Simulation summary

| Compound | Symmetry | System | Method | Intrinsic resistivity at 300 K [μΩ·cm] | measured |
|---|---|---|---|---|---|
| hexagonal close-packed zirconium | - | - | r²SCAN | 42.0 | resistivity 40 μΩ cm (hexagonal, 273 K) |
| rhombohedral WTaNaB6 | R3m, rhombohedral | - | r²SCAN | 15.9 | - |
| cubic In3Lu | Pm-3m, cubic | - | GGA-PBEsol | 11.5 | resistivity 13.6 μΩ cm (AuCu3 type, single crystal, 300 K, four-probe dc) |
| tetragonal Pt2Si (diplatinum silicide) | I4/mmm, tetragonal | (001) biaxial strain, ε = +0.5% | GGA-PBEsol | 4.4 | Pt2Si (I4/mmm): resistivity 35.2 μΩ cm (film, 295 K, four-point probe) |
| trigonal CuRh | P3m1, trigonal | keeping the AlCu lattice | GGA-PBEsol | 15.2 | - |
| tetragonal AlMo2Nb | P4/mmm, tetragonal | - | r²SCAN | 35.1 | - |
| AlB2-type yttrium diboride | - | at p = 3 GPa | r²SCAN | 14.0 | YB2 (P6/mmm) at ambient pressure: resistivity 39 μΩ cm (300 K) |
| hexagonal NbS (niobium monosulfide) | P-6m2, hexagonal | - | GGA-PBEsol | 16.0 | - |